TiN (P-62m) by HSE06 hybrid DFT → calculated Eg 0.00 eV [experimental value: TiN (phase not stated): band gap = 0 eV (metallic, no gap)]
La5O2NS4 (C2/m), S vacancy, site 4i at 0.34 0 0.76 by r2SCAN with HSE06 band edges (remark: further charges may be stable) → zero-phonon energy for hole capture at a centre of charge +1 1.38 eV, lattice relaxation energy for hole capture by the +1 charge state 0.57 eV, mean phonon energy of the q → q + 1 hole-capture transition with q = +1 34 meV, Huang–Rhys factor (lower bound) for hole capture in the +1 charge state 16.7, classical hole capture barrier from the configuration coordinate diagram (initial charge +1) 0.29 eV, luminescence peak if a centre of charge +1 captures a hole radiatively 0.81 eV
TlHgPuBr6 (P-31c) by r2SCAN+U → ⟨q_Bader⟩(Tl) 0.74 e, ⟨q_Bader⟩(Hg) 0.80 e, ⟨q_Bader⟩(Pu) 1.96 e, ⟨q_Bader⟩(Br) -0.58 e
Mn4Al4Si3Ge (I4mm) by PET-OMat-S (machine-learned potential) → volume 14.1 Å3/atom
Ac (100)/BaO (100) interface by r2SCAN+rVV10 (remark: this method failed a lab check: work of separation) → work of separation per unit area 1.08 J m⁻²
PbTiO3–YScO3 heterointerface, coherently strained to (001)-oriented YScO3 by a dielectric-dependent hybrid + SOC → VBO (PbTiO3 − YScO3) 1.096 eV, calculated bandgap of PbTiO3 2.460 eV, calculated bandgap of YScO3 6.718 eV
Ni2Cu2Ga (C2/m) by r2SCAN meta-GGA (remark: metallic, and in good metals electrons carry most of the heat) → bulk modulus divided by modulus of rigidity 3.36, speed of longitudinal sound waves 5.25 km s⁻¹, sound velocity vT (shear mode) 2.43 km s⁻¹, average elastic wave velocity vm 2.73 km s⁻¹, Debye temperature θD 362 K, κL,min 1.1 W m⁻¹ K⁻¹
hexagonal Sb2Te, under biaxial strain of +2% in the (0001) plane by r2SCAN+D3(BJ) → cell length a 4.393 angstrom, c 17.32 angstrom, density 6.385 g/cm3, mean nearest-neighbour (NN) spacing 3.003 angstrom, shortest bond length from Te to its first coordination sphere 3.024 angstrom, distance from Te to its farthest first-shell neighbor 3.182 angstrom [experimental value: unstrained Sb2Te (P-3m1): a = 4.272, c = 17.633 Å]
SnS2 (R-3m), Sb_Sn, position 3a, x/a = 0, y/b = 0, z/c = 0 by r2SCAN+rVV10 with HSE06 band edges → (0/+1) CTL above the VBM 1.44 eV, (0/+1) CTL below the CBM 0.83 eV, (−1/0) CTL above the VBM 1.88 eV, (−1/0) CTL below the CBM 0.39 eV
La3SnN (Imm2) by r2SCAN meta-GGA → volume 28.8 Å3/atom
Pb7Sn8NbTe16 (Cm), (021) face by r2SCAN meta-GGA → surface energy σ 0.23 J m⁻²
SrMg3Zn3 (P63/m) by r2SCAN meta-GGA → density of electronic states at εF 0.52 per eV per atom